Computed values

r²SCAN+U+rVV10 gives tungsten fluoride (WF$_3$) (Fd$\bar{3}$m, cubic) a crystallographic density D$_x$ of 4.73 g/cm3 and a formation energy with respect to competing phases of 61 meV atom⁻¹.
PET-OMat-S (machine-learned potential) gives a (110)-oriented surface of L21 CrCo$_2$Si (t$_{film}$ = 6.0 Å) a specific surface energy of 2.05 J/m2.
PBEsol predicts that InBN$_2$ (P$\bar{4}$m2, tetragonal) ((001) plane strained biaxially by +0.5%) has an a of 2.931 Å, a unit-cell parameter c of 4.628 Å, a crystallographic density D$_x$ of 6.418 g/cm3, an average nearest-neighbor distance ⟨d$_{NN}$⟩ of 1.779 Å, a shortest B nearest-neighbour distance of 1.669 Å and a maximum distance from B to its first-shell neighbors of 1.669 Å.
HSE06 gives HgZn4Te5 (I-4) a theoretical smallest direct gap of 1.65 eV, a crystallographic density D$_x$ of 6.06 g/cm3 and a formation energy with respect to competing phases of 4 meV atom⁻¹.
r²SCAN predicts that potassium sodium phosphide (KNa$_2$P) (Fm$\bar{3}$m, cubic) has an E$_{form}$ of -0.42 eV per atom.
PBEsol gives the Ag-Sn compound AgSn$_2$ (Fm$\bar{3}$m, cubic) (in the unit cell of PtSn$_2$) an isotropically averaged Drude plasma energy of 8.577 eV and a direction-averaged resistivity scaling figure of merit (ρ$_{0λ}$) of 8.438 10⁻¹⁶ Ω m².
phonons alone in PBEsol, at 300 K gives palladium telluride (PdTe) (R3m, rhombohedral) an electron mean free path λ (300 K) of 6.0 nm.
r²SCAN+D4 predicts that (SF3)(BF4) (R3m) has a crystallographic density D$_x$ of 2.27 g/cm3 and a formation energy with respect to competing phases of 11 meV atom⁻¹.
PBEsol predicts that zinc-blende SiC (pressurized to 5 GPa) (remark: without LO-TO splitting) has a highest-frequency Γ mode without LO–TO splitting of 808 1/cm. In the lab, SiC (3C (zinc blende), F-43m) at ambient pressure shows a highest zone-centre phonon of 797.5 cm⁻¹ (292 K, FTIR reflectance).
PBEsol gives Cu ((001) plane strained biaxially by -1.6%) a crystallographic density D$_x$ of 9.422 g/cm3, an average nearest-neighbor distance ⟨d$_{NN}$⟩ of 2.480 Å, a shortest Cu nearest-neighbour distance of 2.480 Å, a maximum distance from Cu to its first-shell neighbors of 2.528 Å and a strain perpendicular to the (001) plane of 2.180 %. Experiment gives unstrained Cu (Fm-3m) a density of 8.89 g/cm³ (rolled).
r²SCAN, of the electrons alone, at long wavelengths predicts that lead titanium sulfide (PbTiS$_3$) (Pnma, orthorhombic) has an optical refractive index of 3.367 and a Δn of 0.557.
r²SCAN gives ytterbium platinum fluoride (YbPtF$_6$) (R$\bar{3}$, rhombohedral) a crystallographic density D$_x$ of 6.61 g/cm3, a formation energy with respect to competing phases of 126 meV atom⁻¹ and a cohesive energy (E$_{coh}$) of 4.28 eV per atom.
PBE+U gives europium platinum carbide (Eu$_3$Pt$_7$C$_2$) (R$\bar{3}$m, rhombohedral) a magnetic moment of 1.76 μ_B/atom.
HSE06 predicts that Lu$_2$CCl$_2$ (R$\bar{3}$m, rhombohedral) has a theoretical E$_{gap}$ of 1.71 eV.
r²SCAN+rVV10 gives rubidium platinum telluride (Rb$_2$Pt$_3$Te$_4$) (P6$_3$/mmc, hexagonal) a theoretical E$_{gap}$ of 1.04 eV.
r²SCAN predicts that Sr$_2$SO$_4$F$_2$ (C2, monoclinic) has a crystallographic density D$_x$ of 3.86 g/cm3, a formation energy with respect to competing phases of 68 meV atom⁻¹ and a cohesive energy (E$_{coh}$) of 5.15 eV per atom.